Computed values

## RbLiO [Pnma], (001) surface
HSE06, as a correction to r²SCAN results
surface HSE06 ionisation potential (IP) for the lowest-energy facet: 2.57 eV
surface HSE06 electron affinity: -1.22 eV

## cubic zirconia [Fm-3m]
BLYP results
calculated minimum direct band gap: 3.71 eV
measured: ZrO2 (monoclinic, P21/c): smallest direct gap = 5.3 eV (electron energy loss spectroscopy)

## Fe1 Ge2 Mn1 Sc2 [Ibam]
r²SCAN results
main component V_zz of the EFG tensor at Sc: -0.57 ×10²¹ V/m²
η_Q(Sc): 0.90
abs(C_Q) for Sc: 3.02 MHz
max. NQR freq. (Sc): 0.591 MHz
main component V_zz of the EFG tensor at Mn: -1.92 ×10²¹ V/m²
η_Q(Mn): 0.70

## Lu1 Se8 V2 Y1 [I-4], +0.75% (001) biaxial strain
r²SCAN results
softest optical mode frequency at q = 0 (negative if unstable): 48.17 cm⁻¹

## Ce5Al [P6/mmm]
r²SCAN results
net magnetization: 0.0 μ_B/atom

## Cs1 Lu1 Se1 Te1 [R3m]
PET-MAD-S 1.6 (machine-learned potential) results
elastic stiffness c44: 19.61 GPa
Poisson's ratio (Voigt–Reuss–Hill average): 0.252
longitudinal acoustic velocity (polycrystalline average): 3.191 km/s
speed of sound (shear waves, polycrystal): 1.837 km/s
θ_D from the mean sound velocity: 186.5 K

## As1 Cu1 Mn1 O6 [P-31c]
r²SCAN+U results
Pugh's ratio B/G: 1.96
longitudinal wave speed c_L: 7.24 km/s
speed of sound (transverse waves): 3.99 km/s
average sound velocity: 4.44 km/s
Debye temperature θ_D: 625 K
glass limit of κ_lat: 1.9 W/mK

## spinel ZnAl₂S₄(100) covered by fcc Cu(100)
r²SCAN+rVV10 with HSE06 band edges results
remark: this method failed a lab check: a barrier's change between two metals on one substrate
n-type barrier height: 1.06 eV
p-type barrier height: 2.35 eV

## Nb1 Sn2 V5 [P-4m2]
r²SCAN results
orbital-resolved DOS at E_F for Nb 4d (eV⁻¹ per Nb atom): 0.89
orbital-resolved DOS at E_F for V 3d (eV⁻¹ per V atom): 0.92
orbital-resolved DOS at E_F for Sn 5s (eV⁻¹ per Sn atom): 0.015
orbital-resolved DOS at E_F for Sn 5p (eV⁻¹ per Sn atom): 0.16

## O4 Pb1 Ti1 [I4₁md]
r²SCAN shifted to the HSE06 gap results
ordinary index n_o at 589 nm (E ⊥ c): 2.47
real part of the refractive index for E ∥ c at 589 nm: 2.69

## Ba3Ge6O9N4 [P3], at 600 K
r²SCAN results
50% quantile of the κ_L-weighted phonon frequency distribution: 38 cm⁻¹
90% quantile of the κ_L-weighted phonon frequency distribution: 174 cm⁻¹

## MoTe₂/MoSi₂N₄ vdW heterojunction
r²SCAN+rVV10 with HSE06 band edges results
conduction band offset (MoTe₂ relative to MoSi₂N₄): -0.0724 eV

## C2 In1 Nb5 [Immm], (0 1 0) face
r²SCAN results
workfunction: 3.5 eV

## Ce1 Cl5 Li1 [C2/c]
r²SCAN+rVV10 results
average Li Bader charge: 0.91 e
average Ce Bader charge: 2.23 e
average Cl Bader charge: -0.63 e

## scheelite strontium tungstate, +3% [001]/[100] shear strain
GW (G₀W₀@HSE06) results
calculated minimum direct band gap: 7.122 eV

## Pt4 S1 Se9 Ta1 [P3m1]
r²SCAN+rVV10 results
ΔH_f: -0.5 eV per atom